| Element | First ionization energy (eV) |
|---|---|
| cesium (Cs) | 3.89 |
| barium (Ba) | 5.21 |
| lanthanum (La) | 5.58 |
| cerium (Ce) | 5.54 |
| praseodymium (Pr) | 5.47 |
| neodymium (Nd) | 5.53 |
| promethium (Pm) | 5.58 |
| samarium (Sm) | 5.64 |
| europium (Eu) | 5.67 |
| gadolinium (Gd) | 6.15 |